Experimental results

compound & method & volume of the conventional unit cell [Å³] \\
\hline
Li (γ, fcc, Fm-3m, 4 atoms per cell, cold-worked, below -201 C) & experiment & 84 \\
Li0.5Fe2.5O4 (alloy, spinel, P4332, 56 atoms per cell, slowly cooled) & experiment & 574 \\
Pd2As (β, Fe2P type (C22), P-62m, Z = 3) & experiment & 137 \\
YPO4 (xenotime, I41/amd, Z = 4) & experiment & 287 \\
BiOBr (tetragonal, P4/nmm, Z = 2) & experiment & 125 \\
ScAl2 (Cu2Mg type, Fd-3m, 24 atoms per cell) & experiment & 436 \\
Ta3Sn (Pm-3n, 8 atoms per cell, diffraction) & experiment & 147 \\
TbCoO3 (Pnma, Z = 4, diffraction) & experiment & 208 \\
LaO (Fm-3m, Z = 4, powder) & experiment & 136 \\
LiBeAs (P4/nmm, 6 atoms per cell, diffraction) & experiment & 87 \\
Nb2Be17 (Th2Zn17 type, R-3m, hexagonal axes, Z = 3) & experiment & 515 \\
Ca3Al2Si3O12 (Ia-3d, 160 atoms per cell, 273 K, diffraction) & experiment & 1660 \\
GdVO4 (I41/amd, 24 atoms per cell, powder XRD) & experiment & 326 \\
Mn2Sb (Cu2Sb type, P4/nmm, Z = 2) & experiment & 109 \\
RuTe2 (pyrite, Pa-3, 12 atoms per cell) & experiment & 261 \\
MnTe (Fm-3m, Z = 4, diffraction) & experiment & 214 \\
MnHg (CsCl type, Pm-3m, Z = 1, powder, 291 K, X-ray diffraction) & experiment & 36 \\
CaBi2C2O8 (Immm, Z = 2, diffraction) & experiment & 309 \\
Cs3VS4 (Pnma, Z = 4, 153 K, diffraction) & experiment & 1070 \\
NaUF6 (R-3, hexagonal axes, 24 atoms per cell, single crystal, 100 K, single-crystal X-ray diffraction) & experiment & 399 \\
C3H4ONS (P21/c, 80 atoms per cell, 298 K, diffraction) & experiment & 847 \\
MnS (γ, zincite type, P63mc, 4 atoms per cell) & experiment & 88 \\
CaV3O7 (Pnma, Z = 4, 137 K, diffraction) & experiment & 571 \\
CuV2S4 (cubic normal spinel, Fd-3m, 56 atoms per cell, 150 K, synchrotron powder XRD Rietveld) & experiment & 947 \\
NbGe2 (P6422, Z = 3, single crystal, single-crystal X-ray diffraction) & experiment & 145 \\
PtP2 (C2 (pyrite type), Pa-3, 12 atoms per cell) & experiment & 183 \\
AgCrO2 (R-3m, hexagonal axes, 12 atoms per cell) & experiment & 143 \\
LuBi2ClO4 (P4/mmm, Z = 1, powder X-ray diffraction) & experiment & 129 \\
PrCrO3 (Pnma, 20 atoms per cell, 10 K, neutron powder diffraction) & experiment & 230 \\
Fe2AlB2 (Cmmm, 10 atoms per cell, powder XRD) & experiment & 92 \\
TlNd3C (cubic antiperovskite, Pm-3m, 5 atoms per cell) & experiment & 128 \\
Co3O4 (Fd-3m, 56 atoms per cell, powder XRD) & experiment & 528 \\